Computed values

* magnesium hafnium niobium nitride Mg3Hf2NbN6 (space group C2/m): r2SCAN meta-GGA E_form -1.5 eV atom⁻¹
* strontium lanthanum oxide Sr3La4O9 (space group Cc), electrons: HSE06+SOC maximum PF/τ at 300 K 5.3 ×10¹⁰ W/(m K² s), maximum PF/τ at 600 K 12 ×10¹⁰ W/(m K² s), maximum PF/τ at 900 K 16 ×10¹⁰ W/(m K² s)
* barium iron selenide BaFe2Se3 (space group Pmc2_1): r2SCAN+rVV10 (remark: without LO-TO splitting) ω_max(Γ) 299 1/cm; vs experiment: BaFe2Se3 (Pnma): highest zone-centre phonon = 290 cm⁻¹ (single crystal, 300 K, polarised Raman scattering)
* Ag4TiTe4 (space group I-42m): optB88-vdW calculated direct band gap 1.109 eV
* BaSrCrTaO6 (space group F-43m), at 2 GPa: HSE06 hybrid DFT (remark: not the ground state; without LO-TO splitting) ω_max(Γ) 860 1/cm
* zirconium iron arsenide Zr4Fe2As3 (space group Amm2): r2SCAN meta-GGA net magnetic moment μ 0.5 Bohr magnetons per atom
* Ga2GeSe (space group I-42d): HSE06 hybrid DFT calculated direct band gap 1.28 eV, calculated electronic band gap E_g with SOC included 1.18 eV
* non-crystalline Si2N2O, silicon-site iridium, average over sites: HSE06 hybrid DFT (remark: this method failed its lab check in oxides; a learned potential made the glass) effective U for charge state 0 1.20 eV, effective U for charge state -1 1.18 eV
* cesium thallium vanadium oxide CsTlV2O6 (space group C2/c): r2SCAN meta-GGA b-axis hole effective mass 3.6 m_0, hole effective mass along a 4.7 m_0, effective mass of holes along c* 12 m_0
* Pa2Se4Cl (space group Ima2): r2SCAN+rVV10 net magnetic moment μ 0.1 Bohr magnetons per atom
* lanthanum gallium silicide LaGaSi (space group P3m1): r2SCAN meta-GGA colour parameter L* 75, CIELAB red-green coordinate a* 3, b* coordinate in CIELAB colour space 7, C* 8
* Lu2O2(O2) (space group C2/m), C on O's site, site 4i at 0.4 0 0.55: r2SCAN with HSE06 band edges zero-phonon line (ZPL) for hole capture at q = -2 3.18 eV, reorganization energy for hole capture by the q = -2 defect 1.01 eV, ⟨ħω⟩ (h⁺ capture, initial q = -2) 48 meV, HR factor S, lower limit (h⁺ capture, charge state -2) 21.3, classical barrier ΔE_b for non-radiative hole capture in the -2 charge state 1.16 eV, luminescence band maximum for radiative capture of a hole by the defect with charge -2 2.17 eV